Computed values

Q: What does DFT-r2SCAN give for eitelite Na₂Mg(CO₃)₂ (300 K)?
A: The cutoff frequency for 50% of the phonon heat transport in 100 nm grains is 94 1/cm and the cutoff frequency for 90% of the phonon heat transport in 100 nm grains is 245 1/cm.

Q: What does DFT-HSE06 give for NbSn₂S₃Se₃ (space group #146) (at 4 GPa) (remark: doubtful: the average over energy may be far from the value at the Fermi level itself, and can even change the other way)?
A: The density of states within about 0.2 eV of the Fermi energy is 0.175 states/eV per atom.

Task: estimate the DFT-r2SCAN result for CrHf3S6 (space group R-3).
Answer: resistivity–mean free path product along the worst axis 506 ×10⁻¹⁶ Ω m²

Task: estimate the DD-RSH-CAM result for Pb substituting for Ga in Na3GaF6 (space group R-3) (1 in 4) (remark: doubtful).
Answer: computed largest spacing between adjacent energy levels near the Fermi level 4.977 eV

Task: estimate the HISS result for Ti₈C₃N₅ (space group #2).
Answer: density of states within about 0.4 eV of the Fermi energy 0.265 states/eV per atom

Q: What does DFT-r2SCAN give for Pt₆GaSn (space group #123)?
A: The volume-normalised absorption cross-section of a small spherical particle in water over 400–700 nm is 9.3 μm²/μm³ and the volume-normalised absorption cross-section of a small spherical particle in water over 700–1350 nm is 2.1 μm²/μm³.

Q: What does vdW-DF-cx give for SrRh₂Zn (space group #166)?
A: The lowest zone-center optical phonon frequency (negative if imaginary) is 66.55 1/cm.

Q: What does r2SCAN+rVV10 give for PbOsBr₆ (space group #15)?
A: The Pb 6s orbital occupancy per atom is 2.0, the normalized first moment of the occupied Pb 6s projected density of states about the VBM is -7.57 eV, the Pb 6p orbital occupancy per atom is 1.4, the Os 5d orbital occupancy per atom is 6.3, the normalized first moment of the occupied Os 5d projected density of states about the VBM is -3.09 eV and the Br 4p orbital occupancy per atom is 5.3.

Task: estimate the DFT-r2SCAN result for ScHfTi (space group #63).
Answer: resistivity–mean free path product along the worst axis 24.6 ×10⁻¹⁶ Ω m²

Q: What does r2SCAN+rVV10 give for Cs2TlInCl6 (space group Fm-3m)?
A: The mean atoms-in-molecules (AIM) charge on Cs is 0.90 e, the mean atoms-in-molecules (AIM) charge on Tl is 0.76 e, the mean atoms-in-molecules (AIM) charge on In is 1.73 e and the mean atoms-in-molecules (AIM) charge on Cl is -0.71 e.

Task: estimate the DFT-r2SCAN result for Ba2Au2Ge15 (space group I-4).
Answer: atomic volume 25 Å3/atom

Q: What does HISS give for Ag₂In₃ (space group #12)?
A: The density of states within about 0.2 eV of the Fermi energy is 0.307 states/eV per atom.

Q: What does r2SCAN+rVV10 shifted to the HSE06 gap give for Tl2YInCl6 (space group R3)?
A: The static refractive index n(0) is 1.98, the ε∞ is 3.91, the refractive index at a wavelength of 589 nm is 2.05, the optical birefringence (λ → ∞) is 0.002, the refractive-index anisotropy at 589 nm is 0.017 and the Abbe value is 18.

Task: estimate the r2SCAN+rVV10 result for SnS₂ (space group #166) (300 K).
Answer: phonon thermal conductivity 10 W/mK, κL (isotopically pure) 11 W/mK, lattice thermal conductivity of a polycrystal with 100 nm grains 6.4 W/mK, lattice thermal diffusivity (D_lat) 6.4 mm²/s, volumetric specific heat at constant volume 1.62 MJ/(m³ K) and anharmonic phonon linewidth as a percentage of phonon frequency (weighted by heat capacity) 1.9
Experiment gives SnS2 (P-3m1) a thermal conductivity of 3.45 W/(m K) (nanostructure, 16 nm, in the basal plane, 295 K, microfabricated thermoelectric measurement platform).

Task: estimate the DFT-r2SCAN result for AgSb (space group #2).
Answer: unscreened intraband plasma energy 5.66 eV, minimum Drude plasma frequency over polarization directions 2.74 eV, first (lowest) plasmon energy 11.76 eV, αs (opaque sample) 37 %, daylight transmission at 10 nm thickness 19 % and width of the hyperbolic frequency range 0.66 eV

Task: estimate the PET-OMat-S (machine-learned potential) result for VMnGa (space group #107) (uniaxially strained by +1.5% along [001]).
Answer: atomic volume 13 Å3/atom

Task: estimate the r2SCAN+U result for MgFeF4 (space group P-1).
Answer: convex hull distance ΔE_hull 74 meV atom⁻¹ and ρ_calc 3.74 g/cm^3

Task: estimate the DFT-PBEsol result for the (110) surface plane of Ti₃Cd₃O (space group #227).
Answer: surface energy γ 1.1 J m⁻²

Task: estimate the DFT-r2SCAN result for Hf₂IrAl₃ (space group #166).
Answer: E_form -0.8 eV per atom

Task: estimate the optB88-vdW result for NbGe2 (space group I4/mmm).
Answer: Debye temperature (elastic) 456.0 K

Task: estimate the DFT-HSE06 result for MnGeON (space group #129).
Answer: computed VBM–CBM gap 0.9 eV

Q: What does DFT-r2SCAN give for Ba2NiIr3Sn4 (space group P-4m2)?
A: The D(EF) is 0.74 per eV per atom.

Task: estimate the DFT-r2SCAN result for Hf3Pd5 (space group P4/mmm).
Answer: G-modulus 56.2 GPa, E 152 GPa, negative ratio of transverse to axial strain 0.35, ρ_calc 12.9 g/cm^3, bulk modulus B 171 GPa and universal anisotropy factor AU 1.1

Task: estimate the DFT-r2SCAN result for Ti9SnO20 (space group C2/m) (remark: without LO-TO splitting).
Answer: highest-frequency Γ mode without LO–TO splitting 808 1/cm